With PBEsol+DMFT, we obtain for La2Rh3Au (space group R-3m) (with the lattice vectors of La2Rh3Ni) a coefficient of the T-linear term in the electronic heat capacity of 10.044 mJ/(mol K²).
Calculations on Cr2MoCo (space group Fm-3m) with PBEsol+DMFT yield a coefficient of the T-linear term in the electronic heat capacity of 63.96 mJ/(mol K²).
Calculations on Ni6Co8AlRu (space group I4/mmm) with PBEsol+DMFT yield a coefficient of the T-linear term in the electronic heat capacity of 204.6 mJ/(mol K²).
Calculations on HfVO4 (space group I41md) with PBEsol+DMFT yield a coefficient of the T-linear term in the electronic heat capacity of 57.306 mJ/(mol K²).
Calculations on Ta3VC4 (space group Pm-3m) (under uniaxial strain of +0.8% in the [001] direction) with PBEsol+DMFT yield a coefficient of the T-linear term in the electronic heat capacity of 9.784 mJ/(mol K²).
With PBEsol+DMFT, we obtain for the Co6Cu (001) surface (space group C2/m) (7.3 Å thick) a coefficient of the T-linear term in the electronic heat capacity of 177.80 mJ/(mol K²).
Calculations on Ti2TaSn (space group Cmcm) with PBEsol+DMFT yield a coefficient of the T-linear term in the electronic heat capacity of 10.040 mJ/(mol K²).
Calculations on SrTi2Pt2 (space group I4/mmm) (on the lattice of SrZr2Pt2) with PBEsol+DMFT yield a coefficient of the T-linear term in the electronic heat capacity of 11.210 mJ/(mol K²).
With PBEsol+DMFT, we obtain for a two-dimensional (2D) nanosheet of TiAsS4 (space group P2/m) (1L nanosheet) a coefficient of the T-linear term in the electronic heat capacity of 4.566 mJ/(mol K²).
Calculations on AuAgNi2In (space group R3m) with PBEsol+DMFT yield a coefficient of the T-linear term in the electronic heat capacity of 18.805 mJ/(mol K²).
Calculations on Pd5Ag2Te (space group I4mm) (under uniaxial strain of -2.4% in the [001] direction) with PBEsol+DMFT yield a coefficient of the T-linear term in the electronic heat capacity of 6.464 mJ/(mol K²).
In experiments on MoP (P-6m2), the Sommerfeld coefficient is 2.38 mJ/(mol K²) (from the heat capacity, on a single crystal). Calculations on MoP (space group P-6m2) with PBEsol+DMFT yield a coefficient of the T-linear term in the electronic heat capacity of 1.992 mJ/(mol K²).
Calculations on TiIrSi (space group Pnma) with PBEsol+DMFT yield a coefficient of the T-linear term in the electronic heat capacity of 6.780 mJ/(mol K²).
Calculations on TiPS (space group P4/nmm) (with the lattice vectors of ZrPS) with PBEsol+DMFT yield a coefficient of the T-linear term in the electronic heat capacity of 4.356 mJ/(mol K²).
Calculations on the (001) surface of Ti2Rh (space group I4/mmm) (4.8 Å film) with PBEsol+DMFT yield a coefficient of the T-linear term in the electronic heat capacity of 12.252 mJ/(mol K²).
With PBEsol+DMFT, we obtain for AlNi4Sb (space group F-43m) a coefficient of the T-linear term in the electronic heat capacity of 9.210 mJ/(mol K²).
With PBEsol+DMFT, we obtain for PdCuAsO (space group P4/nmm) a coefficient of the T-linear term in the electronic heat capacity of 10.900 mJ/(mol K²).
Calculations on ZrNiCuSi2 (space group I-4m2) with PBEsol+DMFT yield a coefficient of the T-linear term in the electronic heat capacity of 3.285 mJ/(mol K²).
Calculations on Zr2MoAu (space group Fm-3m) (+1% (001) biaxial strain) with PBEsol+DMFT yield a coefficient of the T-linear term in the electronic heat capacity of 8.644 mJ/(mol K²).
With PBEsol+DMFT, we obtain for Mg4RhAg (space group P4/mmm) (under an applied pressure of 4.5 GPa) a coefficient of the T-linear term in the electronic heat capacity of 3.996 mJ/(mol K²).
Calculations on La2Co2ZnCd (space group P-3m1) with PBEsol+DMFT yield a coefficient of the T-linear term in the electronic heat capacity of 20.724 mJ/(mol K²).
Calculations on Ba4NiAgO8 (space group Cmmm) (under uniaxial strain of +1% in the [100] direction) with PBEsol+DMFT yield a coefficient of the T-linear term in the electronic heat capacity of 3.81 mJ/(mol K²).
Calculations on AgFeSnSe4 (space group Imma) (-1% biaxial strain in the (001) plane) with PBEsol+DMFT yield a coefficient of the T-linear term in the electronic heat capacity of 29.232 mJ/(mol K²).
With PBEsol+DMFT, we obtain for Ru3Rh2NiAl2 (space group P4/mmm) a coefficient of the T-linear term in the electronic heat capacity of 18.320 mJ/(mol K²).